When a (010)-oriented Mg2CdSe3 surface (Cc) (film 12.7 angstroms in thickness) is calculated with HSE06 hybrid DFT, the theoretical energy gap is 3.08 eV. When LiAlMo2O8 (P-1) is calculated with HSEsol, the theoretical energy gap is 5.26 eV. We ran HSE06 hybrid DFT on Na3Er3TeS8 (R-3m) (remark: 4f levels left out) and found that its theoretical energy gap is 2.42 eV. We ran DD-r2SCANH with spin-orbit coupling on Ca4ZrTi3Ge4O20 (P-1) and found that its theoretical energy gap is 5.64 eV. We ran HSE06 hybrid DFT on CsBiBeCl6 (P3) and found that its theoretical energy gap is 5.01 eV. We ran optB88-vdW on Ba2SrSiCl2 (Immm) and found that its theoretical energy gap is 0.18 eV. We ran MGGAC on Ni2CuIn2 (P-3m1) (+3% (0001) biaxial strain) and found that its theoretical energy gap is 0.00 eV. We ran DD-r2SCANH on GaHCl (I4/mmm) and found that its theoretical energy gap is 5.13 eV. When Mg3P2O8 (Cmce) (constrained to the Mg3V2O8 lattice) is calculated with WC, the theoretical energy gap is 3.97 eV. We ran r2SCAN+U on KCu7W8O32 (C2) and found that its theoretical energy gap is 0.75 eV. We ran HSE06 hybrid DFT on Li7TcO6 (R3) and found that its theoretical energy gap is 1.36 eV. When SrAu6Sn2 (P4/mmm) is calculated with HSE06 hybrid DFT, the theoretical energy gap is 0.00 eV. When VCo (Pm-3m) is calculated with HISS, the theoretical energy gap is 0.00 eV. We ran r2SCAN+U on Li3CrO4 (Pmn2_1) and found that its theoretical energy gap is 0.57 eV. We ran GW (G₀W₀@HSE06) on BN (Fmm2) (P = 0.5 GPa) and found that its theoretical energy gap is 5.37 eV. When BN (h-BN, P63/mmc) at ambient pressure is measured, the band gap is 6.1 eV. When C6H14N2O10 (P-1) is calculated with HSE06 hybrid DFT, the theoretical energy gap is 4.27 eV. We ran r2SCAN+U on AgNi2IO6 (R3) and found that its theoretical energy gap is 0.79 eV. We ran r2SCAN meta-GGA on LaNi4Ag (F-43m) and found that its theoretical energy gap is 0.00 eV. When Hg3Cd4Te6I2 (Cm) is calculated with r2SCAN+rVV10, the theoretical energy gap is 1.28 eV. When Co2Mn3S8 (C2/m) is calculated with HSE06 hybrid DFT, the theoretical energy gap is 1.12 eV. We ran HSE06 hybrid DFT on CsK3AuCl3 (Pm-3m) (+1.5% (111) biaxial strain) and found that its theoretical energy gap is 4.45 eV. We ran r2SCAN meta-GGA on Mo2Ru5GaB2 (P4/mbm) and found that its theoretical energy gap is 0.00 eV. When Heusler Ru2TiSi is calculated with r2SCANh, the theoretical energy gap is 0.64 eV. In the lab, it shows a band gap of 0.24 eV (polycrystal). When Pt2S2SeTe (P2_1/m) is calculated with HSE06+D3(BJ), the theoretical energy gap is 0.35 eV.